{"compound": "monoclinic CaMg₂Al₂N₄", "space_group": "Cm", "system": "evaluated at temperature T = 300 K", "method": "r2SCAN meta-GGA", "lattice thermal conductivity [W/(m K)]": 13, "isotopically pure lattice thermal conductivity [W/(m K)]": 13, "lattice thermal conductivity in 100 nm grains [W/(m K)]": 8.6, "lattice thermal diffusivity [mm²/s]": 5.4, "isochoric heat capacity [MJ/(m³ K)]": 2.43, "heat capacity weighted anharmonic linewidth percent of frequency": 0.99}
{"compound": "calcite-type ScBO₃", "system": "evaluated at temperature T = 300 K", "method": "r2SCAN meta-GGA", "lattice thermal conductivity [W/(m K)]": 18, "isotopically pure lattice thermal conductivity [W/(m K)]": 18, "lattice thermal conductivity in 100 nm grains [W/(m K)]": 12, "lattice thermal diffusivity [mm²/s]": 6.9, "isochoric heat capacity [MJ/(m³ K)]": 2.60, "heat capacity weighted anharmonic linewidth percent of frequency": 1.1, "observed": "thermal conductivity 23 W/(m K) (along c, 300 K, absolute steady-state longitudinal heat flow)"}